First-principles data

r²SCAN predicts that tetragonal Pd5GeBi (P4/mmm, No. 123) has an elastic constant (C11) of 191 GPa, an elastic constant (C12) of 142 GPa, an elastic constant (C13) of 115 GPa, an elastic constant (C33) of 194 GPa, an elastic constant (C44) of 36.3 GPa and an elastic constant (C66) of 63.8 GPa.

r²SCAN gives monoclinic ScZr2Zn (Cm, No. 8) an absorption of a small sphere in water (400 to 700 nm) of 14 μm²/μm³ and an absorption of a small sphere in water (700 to 1350 nm) of 4.4 μm²/μm³.

rVV10 gives monoclinic zinc molybdate (C2/c, No. 15) a mean electron mass of 3.54 electron masses.

r²SCAN gives monoclinic TaPtPd4 (P2/m, No. 10) a volume of 15.3 Å³ per atom.

r²SCAN gives orthorhombic Cr2Fe3Al3 (Immm, No. 71) a largest spin moment within a sphere of 2.24 μB.

r2SCAN shifted to the HSE06 gap gives Rb2NaPuO4 (P2/m) an onset of direct absorption at 1 per μm of 3.44 eV, a calculated onset above band gap of 0.38 eV, an onset of direct absorption at 10 per μm of 4.61 eV, a direct absorption at 589 nm of 0.00 per μm and an efficiency of an ideal solar cell 0.5 μm thick by direct absorption of 0.7 %.

GGA-PBEsol predicts that CuAu-ordered In0.5Ga0.5Sb has a volume of 31.5 Å³ per atom.

r²SCAN predicts that trigonal TiVP2 (P-3m1, No. 164) has a reflectance (450 nm) of 43 %, a reflectance (550 nm) of 47 %, a reflectance (633 nm) of 48 % and a reflectance (650 nm) of 48 %.

r2SCAN+rVV10+SOC gives rhombohedral ordered Mg0.25Cd0.5Zn0.25Te (R3m, No. 160) a volume of 32.7 Å³ per atom.

PET-OMAD-S (machine-learned potential) gives triclinic Sn3As2SeS5 (P1, No. 1) (biaxially strained by +0.5% in the (010) plane) a lowest optical phonon at the zone centre (negative if imaginary) of 44.40 cm⁻¹.

r2SCAN+rVV10 and r2SCAN predicts that monoclinic ordered MgSnAs1.5P0.5 (C2, No. 5) has an elastic constant (C44) of 33.3 GPa, an elastic constant (C55) of 22.4 GPa, an elastic constant (C66) of 35.7 GPa, an elastic constant (C15) of -10.5 GPa, an elastic constant (C25) of 0.9 GPa and an elastic constant (C35) of 9.7 GPa.

HSE gives a germanium dopant on a silicon site (Ge_Si) in a-SiO2 (remark: this method failed its lab check; a learned potential made the glass; HSE06 spreads holes too much in silica; often metastable) a standard deviation over sites of the transition level above valence band (+1/0) of 0.19 eV.

r²SCAN gives tetragonal Y2Rh5AgB2 (P4/mbm, No. 127) a colour CIELAB (L*) of 78, a colour CIELAB (a*) of 4, a colour CIELAB (b*) of 6 and a colour CIELAB (C*) of 7.

r2SCAN+rVV10 predicts that HfMoS3Te (P3m1) (on the lattice of TiMoS3Te) has a lowest optical phonon at the zone centre (negative if imaginary) of 26.99 cm⁻¹.

r2SCAN shifted to the HSE06 gap + SOC predicts that BiTa7O19 (P-6c2) has an onset of direct absorption at 1 per μm of 4.18 eV, a calculated onset above band gap of 0.05 eV, an onset of direct absorption at 10 per μm of 4.29 eV, a direct absorption at 589 nm of 0.00 per μm and an efficiency of an ideal solar cell 0.5 μm thick by direct absorption of 0.0 %.

PBE0 gives a pair made of a phosphorus dopant on a silicon site and a phosphorus dopant on a silicon site (P_Si–P_Si) in hafnon (hafnium orthosilicate) (remark: some electrons of P_Si–P_Si(-4) may be the host's own; P_Si–P_Si(-4) may not be converged; some electrons of P_Si–P_Si(-6) may be the host's own; P_Si–P_Si(-6) may not be converged; the host may rearrange around P_Si–P_Si(-6)) a transition level above valence band (-4/-6) of 7.21 eV.

r2SCAN+U gives K2NiF6 (Fm-3m) an electron Frohlich coupling of 8.56, a hole Frohlich coupling of 13.2 and a mean longitudinal polar phonon of 29 meV.

RPA@r2SCAN gives trigonal V2W7 (P-3m1, No. 164) an energy of formation of -0.07 eV per atom.

r²SCAN gives cubic Sc2NiAg (Fm-3m, No. 225) a lattice constant a of 6.576 Å, a density of 5.990 g/cm³ and a mean distance to the nearest neighbour of 2.848 Å.

r2SCAN+rVV10 gives orthorhombic CaBi2Se4 (Cmcm, No. 63) an energy of formation of -0.92 eV per atom.

HSE12s predicts that a gallium dopant on a silicon site (Ga_Si) (4-fold site) in tetragonal PuPt2Si2 (P4/nmm, No. 129) (25% Ga-doped) (remark: not the ground state) has a density of states within about 0.4 eV of the Fermi level of 0.415 states/eV per atom, a spin polarisation near the Fermi level of 2.40 %, a net spin moment of the cell of 10.52 μB and a largest spin moment on one atom of 4.921 μB.

optB88-vdW gives rhombohedral Ba2SrZn2Ga2 (11-20) (R-3m, No. 166) (6.7 Å thick film) (remark: doubtful: it includes the strain energy of another functional's geometry) a surface energy of 0.63 J/m².

r²SCAN gives Ba4Ga3Ge (Pmm2) a volume of 34.9 Å³ per atom.

r2SCAN+rVV10 gives Rb2NdTbS4 (P2/m) an electron density of states mass of 1.1 m_e, an effective density of conduction states at 300 K of 2.9e+19 per cm³, a distance to the next conduction band of 0.02 eV, a hole mass of 0.90 m_e, a hole density of states mass of 1.7 m_e and an effective density of valence states at 300 K of 5.7e+19 per cm³.

HSE predicts that a boron dopant on a tin site (B_Sn) in rutile stannic oxide (P4_2/mnm, No. 136) has a zero phonon line (electron capture at charge 0) of 1.40 eV, a relaxation energy (electron capture at charge 0) of 1.18 eV, a mean phonon energy (electron capture at charge 0) of 61 meV, a lower bound on the Huang Rhys factor (electron capture at charge 0) of 19.2 and a classical barrier to nonradiative capture (electron capture at charge 0) of 0.01 eV.

r²SCAN gives GeS2 (I-42d) an energy of formation of -0.40 eV per atom. Experiment gives GeS2 (P21/c) a formation enthalpy of -125 kJ/mol (at 298 K, by fluorine bomb calorimetry).

RS-DDH gives tetragonal lithium peroxide (P4_2/mnm, No. 136) (biaxially strained by -1% in the (001) plane) a calculated band gap of 7.63 eV. Experiment gives unstrained LiO (P63/mmc) an optical gap of 3.0 eV (powder, 295 K, UV/Vis diffuse reflectance).

HSE06+BSE predicts that rhombohedral BaAs2B2O7 (R32, No. 155) has a binding energy of the lowest direct exciton of 1.009 eV, an energy of the lowest bright exciton of 4.551 eV and a refractive index at 589 nm with excitons of 1.939.

vdW-DF-cx predicts that monoclinic VPtS2Se2 (Pm, No. 6) (remark: doubtful: it includes the strain energy of another functional's geometry) has an energy of formation of -0.58 eV per atom.

r²SCAN predicts that Ir-193 Moessbauer spectrometry of monoclinic ordered CaIrIn0.5Al1.5 (Cm, No. 8) has a mean isomer shift against Ir metal of 1.08 mm/s.

r2SCAN+D3(BJ) predicts that rhombohedral Y2CBr2 (R-3m, No. 166) (shear strain of +2.4% between the [11-20] and [0001] directions) has a lowest optical phonon at the zone centre (negative if imaginary) of 78.26 cm⁻¹.

HSE predicts that orthorhombic ZnScCrO4 (Imma, No. 74) has a sizes of the largest moments within atomic spheres (Cr) of 2.46 μB.